DFT results

- Pd3Zn7 (No. 12): r2SCAN meta-GGA volume 13.9 Å³ per atom
- wurtzite indium arsenide (No. 186), +0.8% equibiaxial strain in (10-10): GGA-PBEsol volume 28.3 Å³ per atom [measured: unstrained InAs (F-43m): volume = 27.79 Å³/atom (diffraction)]